PdTiGe (P$\bar{6}$2m), +3.6% biaxial strain in the (0001) plane / DFT (r2SCAN) / volume: 15.9 Å³/atom; vs measured: unstrained PdTiGe (P-62m): volume = 15.52 Å³/atom (293 K, diffraction)
NiCo$_{6}$Ti$_{5}$ (Immm) / DFT (r2SCAN) / shear modulus: 85.9 GPa / Young's modulus: 219 GPa / Poisson ratio: 0.27 / density: 7.04 g/cm³ / hydrostatic bulk modulus: 161 GPa / universal anisotropy index: 0.21